Calculated properties

Crystal	Space group	Case	lab value	Functional	Remark	Result
AgNiTe	F-43m	-	-	r2SCAN	-	G 19.7 GPa; tensile modulus 55.4 GPa; ν 0.40; crystal density 8.60 g/cm^3; bulk modulus (K) 95.2 GPa; Ranganathan–Ostoja-Starzewski anisotropy index 0.17
AgInSe2	Pmn21	-	AgInSe2 (I-42d): volume 27.27 Å³/atom (diffraction)	r2SCAN	-	mean atomic volume 28 A^3/atom
Ti4Nb3Rh	Pmmm	-	-	r2SCAN	-	antiferromagnetic transition temperature 91 K; mean-field ordering temperature 127 K; magnon energy bandwidth 155 meV
Ba$_2$CrN$_3$	P$\bar{1}$	at 600 K	-	r2SCAN	-	heat-carrier mean free path (median) 19 nm; median group velocity of heat-carrying phonons 2.5 km/s; median τ$_{ph}$ (heat carriers) 6.4 ps
Co$_5$Si$_3$	Cmmm	on the lattice of Co5Ge3	-	PBEsol	-	magnetization M 0.1 Bohr magnetons per atom
ordered Cs$_{1.5}$Na$_{0.5}$BeCl$_4$	P$\bar{3}$m1	-	-	r2SCAN+rVV10	-	mean Bader charge on cesium atoms 0.88 e; mean Bader charge on sodium atoms 0.88 e; mean Bader charge on beryllium atoms 1.73 e; mean Bader charge on chlorine atoms -0.87 e
MgHfPd	P4/nmm	-	-	r2SCAN	-	compression modulus 92 GPa
Li$_2$SrIrF$_8$	P$\bar{1}$	-	-	r2SCAN	-	m$_h$ at 15° to [001] 24 mₑ; hole eff. mass (15° from bc-plane normal) 30 mₑ
scheelite-type zirconium germanate	-	-	-	harmonic phonons in HSE06 (as a correction to r2SCAN's)	-	average vibrational frequency calculated with the HSE06 hybrid functional 419.8 1/cm; HSE06 zero-point energy 78.1 meV per atom; HSE06-calculated lowest vibrational frequency among modes that double the unit cell (negative for an unstable mode) 93 1/cm; HSE06 phonon cutoff frequency ω$_{max}$ 844 1/cm
GaV$_4$Te$_4$Se$_4$	F$\bar{4}$3m	-	-	r2SCAN shifted to the HSE06 gap	-	direct absorption coefficient at 589 nm 15 per μm; ideal PCE at 0.5 μm absorber thickness (direct transitions only) 11.5 %
CuAgNi2Al2	Amm2	-	-	v2-sregTM	-	electronic density of states near the Fermi level (within about 0.2 eV) 0.455 states/eV per atom
ordered Mg$_{0.5}$Zn$_{0.5}$Se	I$\bar{4}$2d	F$_{Se}$, in the growth that favours it most	-	r2SCAN+rVV10 with HSE06 band edges	-	ΔH$_f$ (E$_F$ = E$_{VBM}$ + E$_g$/2) 1.28 eV
Fm$\bar{3}$m Pt(100)/I$\bar{4}$2m Cu$_2$CdGeSe$_4$(001)	-	-	-	r2SCAN+rVV10	this method failed a lab check: work of separation	work of separation W$_{sep}$ 1.74 J m-2
Fm-3m CaSe(100) on R-3m KHoS2(10-14)	-	-	-	r2SCAN+rVV10	-	work of separation W$_{sep}$ 1.05 J m-2; shortest nearest-neighbor distance across the interface 2.82 Å; interfacial dipole energy 0.276 eV
MgHf$_3$N	Pm$\bar{3}$m	-	-	SevenNet-0 (machine-learned potential)	without LO-TO splitting	maximum zone-center phonon frequency (no LO-TO splitting) 434 1/cm
YGaS$_3$	Ama2	F$_{S}$, site 4b at 0.25 0.39 0.71	-	r2SCAN+rVV10 with HSE06 band edges	-	zero-phonon energy for hole capture at a centre of charge 0 1.88 eV; relaxation energy for hole capture in charge state 0 0.92 eV; average phonon energy ⟨ħω⟩ for hole trapping at a defect of charge 0 29 meV; HR factor S, lower limit (h⁺ capture, charge state 0) 32.1; classical energy barrier for hole capture by multiphonon emission at charge 0 0.25 eV; peak emission energy E$_{em}$ for hole capture at charge 0 (if radiative) 0.96 eV
Ag$_3$IrBr$_7$	Cm	-	-	HSE06	-	calculated E$_{gap}$ 0.1 eV
Ba$_3$Al$_2$Ge$_2$	Immm	-	-	r2SCAN	-	Ge rms displacement from equilibrium along a, ⟨u_a²⟩^(1/2), at 298 K 0.092 Å; square root of the b-axis mean-square displacement of Ge at 298 K 0.125 Å; root-mean-square displacement of germanium along the c axis at 298 K 0.105 Å
NiPS	P2$_1$/c	-	-	r2SCAN	-	absorption cross section per unit volume of a small sphere in water from 400 to 700 nm 16 μm²/μm³; absorption cross section per unit volume of a small sphere in water from 700 to 1350 nm 7.0 μm²/μm³
Rb2C6O4Br2·2H2O	P21/c	holes	-	HSE06 + SOC	-	Seebeck coefficient at 600 K and a carrier concentration of 1e+18 cm⁻³ 765 μV/K; Seebeck coefficient at 600 K and a carrier concentration of 1e+19 cm⁻³ 567 μV/K; Seebeck coefficient at 600 K and a carrier concentration of 1e+20 cm⁻³ 368 μV/K; Seebeck coefficient at 600 K and a carrier concentration of 1e+21 cm⁻³ 161 μV/K
kagome-staircase nickel orthovanadate	-	(1 1 0) surface, O-terminated, with half a plane of O and NiVO beneath	-	r2SCAN+U	-	vertical relaxation of surface oxygen (negative towards the centre of the slab) 0.10 Å
SrCaMgF$_6$	P$\bar{3}$1c	-	-	r2SCAN	-	calculated E$_{gap}$ 7.7 eV
Hf$_2$Zr$_3$Fe$_2$	C2/m	-	-	r2SCAN	-	average atomic basin volume of hafnium from Bader analysis 20.1 Å^3; average atomic basin volume of zirconium from Bader analysis 17.7 Å^3; average atomic basin volume of iron from Bader analysis 21.1 Å^3
Re3Ti on amorphous ZrO2	-	-	-	r2SCAN	a learned potential made the glass	Φ$_m$ of the separated electrode 3.84 eV; rigid work of separation 3.64 J m-2